DFT results

chalcopyrite copper indium telluride (CuInTe2), at 1.5 GPa by PBEsol → frequency of the lowest Γ-point optical mode (negative values denote imaginary frequencies) 45.09 1/cm, mean linear expansion coefficient α at 300 K 5.537 ppm/°C, average Grüneisen parameter at 300 K 0.685, molar heat capacity at constant pressure and 300 K 96.72 J/(mol K), third-law entropy at 298.15 K 171.32 J/(mol K) [experiment: CuInTe2 (I-42d) at ambient pressure: standard entropy 180.8 J/(mol K) (298 K, integrated from measured Cp, low-temperature calorimetry); CuInTe2 (chalcopyrite, I-42d) at ambient pressure: linear thermal expansion coefficient 7.1 10⁻⁶/K (300 K)]
Heusler ScCu2Ga [Fm-3m] by PBEsol → frequency of the lowest Γ-point optical mode (negative values denote imaginary frequencies) 121.8 1/cm, mean linear expansion coefficient α at 300 K 16.08 ppm/°C, average Grüneisen parameter at 300 K 2.074, molar heat capacity at constant pressure and 300 K 98.24 J/(mol K), third-law entropy at 298.15 K 141.28 J/(mol K)
CaAl2Si2-type BaCd2As2 [P-3m1] by PET-OMAD-S (machine-learned potential) → frequency of the lowest Γ-point optical mode (negative values denote imaginary frequencies) 56.12 1/cm, mean linear expansion coefficient α at 300 K 17.89 ppm/°C, linear thermal expansivity normal to the c-axis at 300 K 13.00 ppm/°C, c-axis coefficient of thermal expansion (CTE) at 300 K 27.65 ppm/°C, average Grüneisen parameter at 300 K 1.674, molar heat capacity at constant pressure and 300 K 124.75 J/(mol K)
LiBaAs (lithium barium arsenide) [P6_3/mmc] by PBEsol → frequency of the lowest Γ-point optical mode (negative values denote imaginary frequencies) 61.94 1/cm, mean linear expansion coefficient α at 300 K 14.84 ppm/°C, linear thermal expansivity normal to the c-axis at 300 K 19.61 ppm/°C, c-axis coefficient of thermal expansion (CTE) at 300 K 5.291 ppm/°C, average Grüneisen parameter at 300 K 1.182, molar heat capacity at constant pressure and 300 K 70.71 J/(mol K)
BaAlSiH [P3m1] by PET-OMAD-S (machine-learned potential) → frequency of the lowest Γ-point optical mode (negative values denote imaginary frequencies) 142.4 1/cm, mean linear expansion coefficient α at 300 K 13.34 ppm/°C, linear thermal expansivity normal to the c-axis at 300 K 7.612 ppm/°C, c-axis coefficient of thermal expansion (CTE) at 300 K 24.80 ppm/°C, average Grüneisen parameter at 300 K 1.233, molar heat capacity at constant pressure and 300 K 75.08 J/(mol K)
intermetallic Li2PtGa [F-43m] by PBEsol → frequency of the lowest Γ-point optical mode (negative values denote imaginary frequencies) 154.8 1/cm, mean linear expansion coefficient α at 300 K 15.63 ppm/°C, average Grüneisen parameter at 300 K 1.602, molar heat capacity at constant pressure and 300 K 89.76 J/(mol K), third-law entropy at 298.15 K 113.56 J/(mol K)
Ga2AlAs3 [P3m1] by PET-OMAD-S (machine-learned potential) → frequency of the lowest Γ-point optical mode (negative values denote imaginary frequencies) 52.96 1/cm, mean linear expansion coefficient α at 300 K 5.140 ppm/°C, linear thermal expansivity normal to the c-axis at 300 K 5.200 ppm/°C, c-axis coefficient of thermal expansion (CTE) at 300 K 5.020 ppm/°C, average Grüneisen parameter at 300 K 0.598, molar heat capacity at constant pressure and 300 K 138.12 J/(mol K)
Cr3Si-type Ti3Pt by PET-OMAD-S (machine-learned potential) → frequency of the lowest Γ-point optical mode (negative values denote imaginary frequencies) 121.7 1/cm, mean linear expansion coefficient α at 300 K 9.310 ppm/°C, average Grüneisen parameter at 300 K 1.685, molar heat capacity at constant pressure and 300 K 94.48 J/(mol K), third-law entropy at 298.15 K 122.40 J/(mol K)
wurtzite zinc(II) sulfide (ZnS) by PET-OMAD-S (machine-learned potential) → frequency of the lowest Γ-point optical mode (negative values denote imaginary frequencies) 71.43 1/cm, mean linear expansion coefficient α at 300 K 8.506 ppm/°C, linear thermal expansivity normal to the c-axis at 300 K 8.646 ppm/°C, c-axis coefficient of thermal expansion (CTE) at 300 K 8.226 ppm/°C, average Grüneisen parameter at 300 K 0.984, molar heat capacity at constant pressure and 300 K 45.34 J/(mol K) [experiment: linear thermal expansion coefficient 6.2 10⁻⁶/K (wurtzite 2H, 298 K, average coefficient); ZnS (phase not stated): Grüneisen parameter 0.63 (298 K); ZnS (sphalerite, F-43m): heat capacity 46 J/(mol K)]
intermetallic TaMo [P4/nmm] by PBEsol → frequency of the lowest Γ-point optical mode (negative values denote imaginary frequencies) 134.4 1/cm, mean linear expansion coefficient α at 300 K 5.443 ppm/°C, average Grüneisen parameter at 300 K 1.657, molar heat capacity at constant pressure and 300 K 48.22 J/(mol K), third-law entropy at 298.15 K 63.96 J/(mol K)
chalcopyrite lithium aluminum telluride (LiAlTe2) by PET-OMAD-S (machine-learned potential) → frequency of the lowest Γ-point optical mode (negative values denote imaginary frequencies) 44.17 1/cm, mean linear expansion coefficient α at 300 K 12.94 ppm/°C, average Grüneisen parameter at 300 K 0.874, molar heat capacity at constant pressure and 300 K 91.80 J/(mol K), third-law entropy at 298.15 K 142.80 J/(mol K)
anatase-type SnO2 [I41/amd] by PET-OMAD-S (machine-learned potential) → frequency of the lowest Γ-point optical mode (negative values denote imaginary frequencies) 141.8 1/cm, mean linear expansion coefficient α at 300 K 4.302 ppm/°C, linear thermal expansivity normal to the c-axis at 300 K -1.515 ppm/°C, c-axis coefficient of thermal expansion (CTE) at 300 K 15.94 ppm/°C, average Grüneisen parameter at 300 K 0.840, molar heat capacity at constant pressure and 300 K 57.18 J/(mol K) [experiment: SnO2 (P42/mnm): linear thermal expansion coefficient 3.76 10⁻⁶/K (293 to 973 K, mean), Grüneisen parameter 0.88, heat capacity 52.63 J/(mol K) (298.15 K); SnO2 (cassiterite, P42/mnm): linear thermal expansion coefficient 3.92 10⁻⁶/K (single crystal, along c, 313 K); SnO2 (rutile, P42/mnm): linear thermal expansion coefficient 4 10⁻⁶/K (in the basal plane)]
gallium sesquisulfide (Ga2S3) [R-3c] by PBEsol → frequency of the lowest Γ-point optical mode (negative values denote imaginary frequencies) 72.59 1/cm, mean linear expansion coefficient α at 300 K 11.14 ppm/°C, average Grüneisen parameter at 300 K 1.502, molar heat capacity at constant pressure and 300 K 115.05 J/(mol K), third-law entropy at 298.15 K 144.45 J/(mol K) [experiment: Ga2S3 (monoclinic ordered metal-deficient zinc blende, Cc): heat capacity 112.6 J/(mol K) (powder, 298 K, Tian-Calvet and relaxation calorimetry), standard entropy 142.8 J/(mol K) (powder, 298 K, integration of measured heat capacity)]
TaHfC2 [P-3m1] by PET-OMAD-S (machine-learned potential) → frequency of the lowest Γ-point optical mode (negative values denote imaginary frequencies) 85.68 1/cm, mean linear expansion coefficient α at 300 K 5.762 ppm/°C, linear thermal expansivity normal to the c-axis at 300 K 5.403 ppm/°C, c-axis coefficient of thermal expansion (CTE) at 300 K 6.479 ppm/°C, average Grüneisen parameter at 300 K 1.603, molar heat capacity at constant pressure and 300 K 79.16 J/(mol K) [experiment: TaHfC2 (alloy, Fm-3m): linear thermal expansion coefficient 7.41 10⁻⁶/K (95.7% dense, 298 to 2273 K)]
CuAu-type NbIr by PET-OMAD-S (machine-learned potential) → frequency of the lowest Γ-point optical mode (negative values denote imaginary frequencies) 148.9 1/cm, mean linear expansion coefficient α at 300 K 8.532 ppm/°C, linear thermal expansivity normal to the c-axis at 300 K 5.227 ppm/°C, c-axis coefficient of thermal expansion (CTE) at 300 K 15.14 ppm/°C, average Grüneisen parameter at 300 K 2.514, molar heat capacity at constant pressure and 300 K 48.82 J/(mol K)
ε-HfH2 [I4/mmm] by PBEsol → frequency of the lowest Γ-point optical mode (negative values denote imaginary frequencies) 1091 1/cm, mean linear expansion coefficient α at 300 K 5.466 ppm/°C, average Grüneisen parameter at 300 K 1.331, molar heat capacity at constant pressure and 300 K 29.478 J/(mol K), third-law entropy at 298.15 K 40.86 J/(mol K)